DFT results

Compound, Symmetry, Case, Functional, Remark, Result, experiment
rhombohedral InScN₂, R3̄m, -, DFT (PBEsol), -, a 3.246 Å; unit-cell edge length c 15.54 Å; density 6.597 g cm⁻³; average distance from each atom to its closest neighbor 2.260 Å, -
cubic perovskite CsHgF3, Pm-3m, at 2.5 GPa, r2SCAN meta-GGA, -, a 4.540 Å; density 6.928 g cm⁻³; average distance from each atom to its closest neighbor 2.458 Å; minimum distance from F to its nearest neighbors 2.270 Å; longest F bond length in the first coordination shell 2.270 Å; ΔV/V -3.659 %, CsHgF3 (Pm-3m) at ambient pressure: a = 4.57 Å (diffraction)
A15 V3Si, Pm-3n, at 9 GPa, r2SCAN meta-GGA, -, a 4.615 Å; density 6.114 g cm⁻³; average distance from each atom to its closest neighbor 2.375 Å; minimum distance from V to its nearest neighbors 2.307 Å; longest V bond length in the first coordination shell 2.826 Å; ΔV/V -3.983 %, "V3Si (Pm-3n) at ambient pressure: a = 4.712 Å, density 5.74 g/cm³ (specific gravity)"
fluorite-type lutetium dihydride, -, -, DFT (PBEsol), -, a 4.963 Å; density 9.617 g cm⁻³; average distance from each atom to its closest neighbor 2.149 Å, "a = 5.033 Å (fluorite type), density 9.22 g/cm³ (fluorite)"
Y2ScAlN4, R3m, "C substituting for N (next to 3 Al and 3 Y), 1 in 16", DFT (PBEsol), -, a 3.268 Å; unit-cell edge length c 31.40 Å; ⟨d⟩ from the doped site to its 6 NNs 2.310 Å; relative change in mean atomic volume 0.817 %, -
CuAl2-type In₂Ag, -, -, DFT (PBEsol), -, a 6.827 Å; unit-cell edge length c 5.600 Å; density 8.588 g cm⁻³; average distance from each atom to its closest neighbor 2.892 Å; minimum distance from Ag to its nearest neighbors 2.800 Å; longest Ag bond length in the first coordination shell 2.937 Å, "a = 6.883, c = 5.615 Å (CuAl2 type)"
monoclinic GeSi₂, Cm, "P-on-Si substitution (P_Si) (site 5 of 8), with 3.12% phosphorus", DFT (PBE), -, a 20.35 Å; b-axis length 3.921 Å; unit-cell edge length c 6.816 Å; ⟨d⟩ from the doped site to its 4 NNs 2.393 Å; relative change in mean atomic volume -0.368 %, -
trigonal Ga₄TeS₃, P3m1, -, PBE+D3(BJ), -, a 3.724 Å; unit-cell edge length c 15.67 Å; density 4.434 g cm⁻³; average distance from each atom to its closest neighbor 2.414 Å; mean nearest-neighbour (NN) distance of sulfur for a coordination number of 3 2.382 Å, -
trigonal Mg₂SrN₂, P3̄m1, -0.8% (0001) biaxial strain, DFT (PBEsol), -, a 3.576 Å; unit-cell edge length c 6.348 Å; density 3.878 g cm⁻³; average distance from each atom to its closest neighbor 2.256 Å; minimum distance from Mg to its nearest neighbors 2.142 Å; longest Mg bond length in the first coordination shell 2.255 Å, "unstrained Mg2SrN2 (P-3m1): a = 3.622, c = 6.359 Å"
wurtzite boron phosphide, P6₃mc, -3.6% (112̄0) biaxial strain, DFT (PBEsol), -, a 3.103 Å; unit-cell edge length c 5.085 Å; density 3.200 g cm⁻³; average distance from each atom to its closest neighbor 1.900 Å; minimum distance from B to its nearest neighbors 1.900 Å; longest B bond length in the first coordination shell 1.928 Å, "unstrained BP (diamond-like, F-43m): density 2.966 g/cm³"
silver subfluoride (Ag₂F), -, -, DFT (PBEsol), -, a 2.946 Å; unit-cell edge length c 5.738 Å; density 9.035 g cm⁻³; average distance from each atom to its closest neighbor 2.454 Å, "a = 2.977, c = 5.688 Å (diffraction), density 8.57 g/cm³"
zincblende zinc oxide, -, at 4 gigapascals, DFT (PBEsol), -, a 4.520 Å; density 5.855 g cm⁻³; average distance from each atom to its closest neighbor 1.957 Å; minimum distance from Zn to its nearest neighbors 1.957 Å; longest Zn bond length in the first coordination shell 1.957 Å; ΔV/V -2.550 %, "ZnO (zinc-blende, F-43m) at ambient pressure: a = 4.47 Å; ZnO (zincite, P63mc) at ambient pressure: density 5.61 g/cm³"
Al2Cu, P-3m1, -, DFT (PBEsol), -, a 2.833 Å; unit-cell edge length c 6.172 Å; density 4.548 g cm⁻³; average distance from each atom to its closest neighbor 2.547 Å, "Al2Cu (θ, tetragonal, I4/mcm): density 4.34 g/cm³"
beta-cristobalite silica, I4̄2d, +1% (001) biaxial strain, DFT (PBEsol), -, a 5.052 Å; unit-cell edge length c 7.326 Å; density 2.134 g cm⁻³; average distance from each atom to its closest neighbor 1.620 Å; minimum distance from O to its nearest neighbors 1.620 Å; longest O bond length in the first coordination shell 1.620 Å, "unstrained SiO2 (amorphous, fused quartz): density 2200 kg/m³ (298 K); unstrained SiO2 (β-cristobalite, I-42d): a = 5.07, c = 7.17 Å"
SnSi3, P3m1, -1.6% biaxial strain in the (0001) plane, r2SCAN meta-GGA, -, a 3.961 Å; unit-cell edge length c 6.724 Å; density 3.689 g cm⁻³; average distance from each atom to its closest neighbor 2.406 Å; minimum distance from Sn to its nearest neighbors 2.507 Å; longest Sn bond length in the first coordination shell 2.600 Å, -
orthorhombic Al₂Ga₂P₃As, Amm2, -, DFT (PBEsol), -, a 3.897 Å; b-axis length 7.792 Å; unit-cell edge length c 11.01 Å, -
moissanite-6H (silicon carbide), -, -, DFT (PBEsol), -, a 3.080 Å; unit-cell edge length c 15.12 Å; density 3.216 g cm⁻³; average distance from each atom to its closest neighbor 1.886 Å; minimum distance from C to its nearest neighbors 1.885 Å; longest C bond length in the first coordination shell 1.895 Å, "a = 3.08, c = 15.12 Å (6H, 298 K), density 3.2 g/cm³ (α (6H))"
Hg4Te3Se, P-43m, -, DFT-LDA, -, a 6.364 Å; density 8.143 g cm⁻³; average distance from each atom to its closest neighbor 2.714 Å; minimum distance from Se to its nearest neighbors 2.671 Å; longest Se bond length in the first coordination shell 2.671 Å, -
hexagonal molybdenum mononitride, P6₃/mmc, "Cr-on-Mo substitution (Cr_Mo) (site 1 of 2), sublattice concentration 1/16", DFT (PBE), doubtful, a 2.849 Å; unit-cell edge length c 11.37 Å; ⟨d⟩ from the doped site to its 6 NNs 2.112 Å; relative change in mean atomic volume -1.149 %, -
GeSi5N8, I-4, "Ga substituting for Si (site 1 of 2), 1 in 10", DFT (PBE), -, a 6.594 Å; unit-cell edge length c 6.615 Å; ⟨d⟩ from the doped site to its 4 NNs 1.919 Å; relative change in mean atomic volume 2.246 %, -
SrCaTi2O6, I-42m, -, DFT (PBEsol), -, a 5.413 Å; unit-cell edge length c 7.814 Å; density 4.634 g cm⁻³; average distance from each atom to its closest neighbor 2.059 Å; closest atom–atom distance 1.949 Å, -
B19 MoIr, Pmma, -, DFT (PBE), -, a 4.460 Å; b-axis length 2.772 Å; unit-cell edge length c 4.844 Å; density 15.98 g cm⁻³; average distance from each atom to its closest neighbor 2.729 Å; closest atom–atom distance 2.729 Å, "a = 4.429, b = 2.752, c = 4.804 Å (polycrystal, X-ray powder diffraction, on the paper's own axes)"
HfTa2C3, P-3m1, -, DFT (PBEsol), -, a 3.175 Å; unit-cell edge length c 7.779 Å; density 14.09 g cm⁻³; average distance from each atom to its closest neighbor 2.237 Å, -
gallium arsenide, -, -, DFT (PBEsol), -, a 5.664 Å; density 5.287 g cm⁻³; average distance from each atom to its closest neighbor 2.453 Å; minimum distance from As to its nearest neighbors 2.453 Å; longest As bond length in the first coordination shell 2.453 Å, "a = 5.653 Å (sphalerite, 298 K), density 5.32 g/cm³ (zincblende, 300 K)"